First-principles data

Ga₂Y (space group P6/mmm, No. 191), compare: elements; DFT-PBEsol; GGA-PBEsol atomic volume 20.18 Å^3/atom; formation energy calculated with the PBEsol functional -0.721 eV per atom [experiment: volume = 21.05 Å³/atom (diffraction), formation enthalpy = -204 kJ/mol (by direct synthesis calorimetry)]
C₅H₃Ag₂N₂O₅V (space group P-1, No. 2); DFT-HSE06; theoretical Eg 2.9 eV